DFT results

Formula  Symmetry  System  Functional  Remark  Result  lab value
Sc5Si6  Cmmm  -  r2SCAN  -  resistivity at 300 K of a square wire 8 nm wide in r2SCAN, with any correction for spin-orbit coupling 19.1 μΩ cm; Drude lifetime of the electrons at 300 K 17.7 fs; phonon-limited resistivity at 77 K by Ziman's formula in r2SCAN, with any correction for spin-orbit coupling 2.35 μΩ cm; plasma energy in r2SCAN 3.33 eV; rise of the phonon-limited resistivity with temperature at 300 K in r2SCAN, with any correction for spin-orbit coupling 0.404 % per K; ratio of the highest to the lowest resistivity by direction in r2SCAN, with any correction for spin-orbit coupling 4.31  -
bixbyite In2O3  Ia-3  F on O's site next to Ge on In's site  PBE0  -  binding energy (positive if they attract) (F_O(+1) + Ge_In(+1) → F_O–Ge_In(+2)) -0.22 eV  -
non-crystalline Sn0.39Zn0.39Ga0.22Ox  -  -  r²SCAN+rVV10  a learned potential made the glass; this method failed its lab check; its conductivities tend to be low  Allen-Feldman thermal conductivity at 300 K 0.840 W/(m K); thermal diffusivity at 300 K 0.321 mm²/s  -
BiInS3  Pnma  -  vdW-DF-cx  -  formation energy -0.52 eV/atom  -
ScPdCuZn  F-43m  -  r2SCAN  -  wavelength (dip in reflectance) 530 nm; reflectance (dip in reflectance) 20 %  -
In3AsP2  Cc  -  r²SCAN+rVV10  -  field gradient Vzz (As) -0.47 ×10²¹ V/m²; field gradient's asymmetry (As) 0.51; quadrupole coupling size (As) 3.54 MHz; highest NQR line (As) 1.85 MHz  -
CaMnGe  Pnma  -  r2SCAN  -  volume 21.0 Å³/atom  CaMnGe (P4/nmm): volume = 21.53 Å³/atom (diffraction)
AlSb  P42/mnm  -1% uniaxial strain along [110]  SCAN+rVV10  -  volume 30.6 Å³/atom  unstrained AlSb (F-43m): volume = 28.86 Å³/atom (diffraction)